Calculated properties

Calculations on the (30-32) TaSnInO6 surface (P321) with r2SCAN yield an E_surf of 1.3 J/m^2.

Calculations on Ba2SnTe3 (C2/c) (+0.75% biaxial strain in the (001) plane) with r2SCAN (remark: doubtful) yield a hole effective mass mh* harmonically averaged over directions of 1.201 mₑ.

Experimentally, LuTaO4 (P2/c) has a volume of 11.92 Å³/atom (diffraction). With PBEsol, we obtain for M'-LuTaO4 (P2/c) a V/N of 12 Å3/atom.

Calculations on CaYIO6 (P-31c) with r2SCAN yield a modulus of the oxygen nuclear quadrupole coupling e²Qq/h of 8.68 MHz and a highest O NQR frequency of 2.59 MHz.

With r²SCAN+U, we obtain for NiV2O10Se2 (P-1) an E_form of -1.6 eV atom⁻¹.

With HSE06, we obtain for the Hf_Y-N_O associate in cubic yttria (remark: Hf_Y–N_O(+5) may not be converged) a complex binding energy (Fermi level at the host's own trapped hole's level, > 0 is attractive) of -0.93 eV.

With r2SCAN, we obtain for Hf6Co7Al16 (Fm-3m) a free-carrier plasma frequency of 2.22 eV, a vF,rms of 2.17 ×10⁵ m/s, an interconnect figure of merit ρλ of 25.9 ×10⁻¹⁶ Ω m² and a current spin polarization of 13 %.

With r2SCAN, we obtain for YPtB (Pbca) a V/N of 18 Å3/atom.

With r2SCAN, we obtain for Ba6Ga2O (P21/c) a magnetization of 0.037 T and a spin polarization P at the Fermi energy of -2 %.

Calculations on a vanadium aluminum carbide (0001) [P63/mmc]/barium zirconate (100) [Pm-3m] junction with r²SCAN+rVV10 yield a minimum interfacial distance of 2.05 Å and an interfacial dipole of 2.60 eV.

With PBEsol, we obtain for Ni5Co6Ir (Cmmm) (under uniaxial strain of +4.5% in the [001] direction, other dimensions fixed) an electronic DOS in a window of about ±0.4 eV centered on the Fermi energy of 1.232 states/eV per atom, a spin polarization near EF of -53.39 %, a largest atomic spin magnetic moment of 1.756 Bohr magnetons, a strain energy of 21.80 meV per atom and a stress along the uniaxial loading direction (positive for tension) of 13.95 GPa.

With r²SCAN+rVV10, we obtain for RhAg2KCl6 (R-3) an electron effective mass m* of 9.00 mₑ.